DFT results

Within r²SCAN, MgTaRuIr (F-43m, #216) is found to have a calculated min. direct gap (incl. SOC) of 0.10 eV.
Within r²SCAN+rVV10, monoclinic K2TeBr6 (P21/c) is found to have a calculated min. direct gap (incl. SOC) of 2.28 eV.
Within r²SCAN+rVV10, C18H36I20N4 (P-1) is found to have a calculated min. direct gap (incl. SOC) of 0.99 eV.
Pb2Ir2O7 (Fd-3m) was studied in r²SCAN, where its calculated min. direct gap (incl. SOC) equals 0.41 eV.
Within r²SCAN, K4Cd2PbSn (Amm2, #38) is found to have a calculated min. direct gap (incl. SOC) of 0.42 eV.
Ba3PtAl10O20 (C2/m) was studied in r²SCAN, where its calculated min. direct gap (incl. SOC) equals 3.25 eV.
Mg3CdTe4 (P-43m) was studied in r²SCAN+rVV10, where its calculated min. direct gap (incl. SOC) equals 2.15 eV. In experiments on Mg3CdTe4 (alloy, F-43m), the band gap is 2.8 eV (film).
Tl2CO3 (C2/m, #12) was studied in r²SCAN+rVV10, where its calculated min. direct gap (incl. SOC) equals 3.22 eV.